Calculated properties

Compound & Symmetry & Case & Method & Result & measured \\
\hline
alpha-NaMnO2 & C2/m & - & r2SCAN+U & volume per atom 10.8 Å3/atom & volume = 10.70 Å³/atom (diffraction) \\
DyMoB$_{4}$ & No. 55 & - & r2SCAN, Reuss's bound at 300 K & B$_{R}$ (300 K, r2SCAN) 216.5 GPa & - \\
Np2F9 & P422 & - & DFT-r2SCAN & enthalpy of formation -3.67 eV per atom & - \\
TlCu$_{3}$S$_{2}$ (0001) & No. 164 & - & r2SCAN+rVV10 & surface ionization potential (semilocal DFT) 4.61 eV; CBM depth below vacuum (semi-local functional) 3.86 eV & - \\
LiMgPS$_{4}$ & No. 82 & - & DFT-PBEsol & ρ$_{calc}$ 2.02 g/cm^3 & - \\
CaTiN$_{2}$ & No. 122 & - & r2SCAN+rVV10 & total magnetic moment per atom 0.00 μB per atom & - \\
cesium tin chloride & No. 167 & - & DFT-HSE06 & calculated direct gap E$_{g}$^dir 1.39 eV & CsSnCl3 (cubic perovskite, Pm-3m): band gap = 2.83 eV (powder, 300 K, UV-visible diffuse reflectance) \\
HfZrC$_{2}$ & No. 187 & - & optB88-vdW & mean density of states in a window of roughly ±0.2 eV centred on E$_{F}$ 0.095 states/eV per atom & - \\
Hf4N3 & R-3m & - & DFT-PBEsol & resistivity ρ at 300 K 38.9 μΩ cm & - \\
V3CAs & Pnma & - & DFT-r2SCAN & total magnetic moment per atom 0.00 μB per atom & - \\
GdCo$_{2}$B$_{6}$ & No. 71 & - & DFT-PBEsol & mean linear thermal expansion coefficient at room temperature (full QHA, PBEsol) 6.9 ppm/K; proportion of the positive thermal expansion contribution cancelled by negative-Grüneisen phonons at room temperature in PBEsol 0.0 % & - \\
Ga4SnTeSe3 & Pnma & - & r2SCAN+rVV10 & Fröhlich coupling constant for electrons 0.50; large electron polaron binding energy 12.9 meV; hole Fröhlich coupling constant α 0.46; large hole polaron binding energy 11.8 meV; ⟨ħω_LO⟩ 26 meV & - \\
lead & No. 225 & at p = 1 GPa & DFT-PBEsol & volume per atom 29.5 Å3/atom & Pb (Fm-3m) at ambient pressure: volume = 30.33 Å³/atom (diffraction) \\
ScAlN2 & P-4m2 & -2.4% biaxial strain in the (001) plane & DFT-PBEsol & min. optical phonon freq. at Γ (imag. as negative) 252.9 cm⁻¹ & - \\
rock-salt BaTe & Fm-3m & at 1 GPa & DFT-PBEsol & a-axis length 6.882 Å; ρ$_{calc}$ 5.399 g/cm^3; nearest-neighbor distance averaged over all atoms 3.441 Å; minimum first-shell distance around Ba 3.441 Å; maximum distance from Ba to its first-shell neighbors 3.441 Å; volume change -2.861 % & BaTe (Fm-3m) at ambient pressure: density = 5.13 g/cm³ (298 K); BaTe (cF8, Fm-3m) at ambient pressure: a = 7 Å \\
Si$_{2}$CSn & No. 42 & ε_[001] = +1%, uniaxial & DFT-r2SCAN & volume per atom 18.8 Å3/atom & - \\